Benchmark for ThCr2Si2-type BaRh2As2 (I4/mmm)

Lattice constant a
- calculated, r2SCAN: 4.053 Å
- calculated, PBEsol: 4.026 Å
- expt.: 4.053 Å (tetragonal ThCr2Si2 type, single crystal X-ray diffraction)
- expt.: 4.056 Å (tetragonal ThCr2Si2 type, 293 K, single crystal X-ray diffraction)

Lattice constant c
- calculated, PBEsol: 12.82 Å
- calculated, r2SCAN: 13.03 Å
- expt.: 12.797 Å (tetragonal ThCr2Si2 type, 293 K, single crystal X-ray diffraction)
- expt.: 12.77 Å (tetragonal ThCr2Si2 type, single crystal X-ray diffraction)

Heat capacity at 300 K
- calculated, r2SCAN: 124 J/(K mol BaRh2As2)
- expt.: 120 J/(mol K) (heat capacity, tetragonal ThCr2Si2 type, 300 K, heat capacity)